{"compound": "InPOS₃", "space_group": "P1", "system": "at the lattice parameters of GaPOS₃", "method": "HSE", "calculated Eg^dir [eV]": 3.876}
{"compound": "YGeTaO₆", "space_group": "P312", "system": "(0001) in-plane biaxial strain of -1%", "method": "HSE", "calculated Eg^dir [eV]": 5.393, "median optical transition energy [eV]": 10.94}
{"compound": "SnSi₇", "space_group": "I4̄2m", "system": "external pressure of 1 GPa", "method": "HSE", "calculated Eg^dir [eV]": 1.169}
{"compound": "RbAgMgCl₄", "space_group": "I4mm", "method": "HSE", "calculated Eg^dir [eV]": 4.461, "directional harmonic mean hole mass ⟨1/mh*⟩⁻¹ [mₑ]": 2.419}
{"compound": "wurtz-kesterite copper zinc silicon sulfide", "method": "HSE", "calculated Eg^dir [eV]": 3.060, "experiment": "Cu2ZnSiS4 (wurtz-stannite, Pmn21): smallest direct gap = 3.48 eV (single crystal, E parallel to c, extrapolated to 0 K, piezoreflectance)"}
{"compound": "CaMg2Sb2", "space_group": "P-3m1", "system": "+1.5% uniaxial strain along [11-20], other dimensions held", "method": "GGA-PBEsol", "calculated Eg^dir [eV]": 1.250}
{"compound": "Ga₂PSb", "space_group": "R3m", "method": "revPBE0+SOC", "calculated Eg^dir [eV]": 0.682}
{"compound": "WMoO₆", "space_group": "R3m", "method": "r2SCAN0", "calculated Eg^dir [eV]": 4.364}
{"compound": "lanthanum sulfide (La₂S₃)", "space_group": "C2/m", "method": "HSE", "calculated Eg^dir [eV]": 3.000, "experiment": "La2S3 (γ, Th3P4-defect structure, I-43d): optical gap = 2.9 eV"}
{"compound": "hexagonal strontium nickelate", "space_group": "P6₃/mmc", "system": "+2.4% (112̄0) biaxial strain, out-of-plane dimension fixed", "method": "GGA-PBEsol", "calculated Eg^dir [eV]": 1.264}
{"compound": "zinc silicate (Zn₂SiO₄)", "space_group": "I4/mmm", "method": "HSE", "calculated Eg^dir [eV]": 3.991, "experiment": "Zn2SiO4 (willemite, R-3): band gap = 5.4 eV"}
{"compound": "MgCd₂ZnSO₃", "space_group": "Pm", "system": "under uniaxial strain of +0.8% in the [010] direction", "method": "HSE12s", "calculated Eg^dir [eV]": 1.950, "energy difference ΔE with respect to the unstrained lattice [meV/atom]": 0.285, "axial stress under uniaxial loading (tensile positive) [GPa]": 0.731}
{"compound": "AgInGa₄S₄Se₄", "space_group": "P4̄2m", "system": "shear strain of +1.5% between the [110] and [001] directions", "method": "SCAN0", "calculated Eg^dir [eV]": 2.498}
{"compound": "Cd4S3Se", "space_group": "Pm", "method": "r²SCAN", "calculated Eg^dir [eV]": 1.381}
{"compound": "MgB4", "space_group": "Pnma", "system": "+2.4% biaxial strain in the (100) plane", "method": "r²SCAN", "calculated Eg^dir [eV]": 0.953}
{"compound": "tetradymite-type Bi₂Te₂Se", "space_group": "R3̄m", "system": "under uniaxial strain of -3% in the [11̄00] direction", "method": "PBE0", "calculated Eg^dir [eV]": 1.256, "experiment": "unstrained Bi2Te2Se (kawazulite, rhombohedral tetradymite-type, R-3m): band gap = 0.3 eV (single crystal, 295 K, infrared reflectance with Kramers-Kronig analysis)"}